Calculated properties

We ran r2SCAN+U on CuCrO2 [I41/amd] and found that its maximum atomic magnetic moment μ_max is 2.47 μ_B and its saturation magnetization is 0.00 T. When CuCrO2 (R-3m) is measured, the ordered moment is 2.8 μB (for Cr, give or take 0.2, the largest moment of an elliptical helix, at 5 K, by neutron diffraction, on a single crystal).